Simulation summary

Compound  Space group  Method  Volume [Å³ per atom]  lab value
C₂H₆N₂O  P2₁/c  r²SCAN+rVV10  7.7  volume = 8.20 Å³/atom (100 K, diffraction)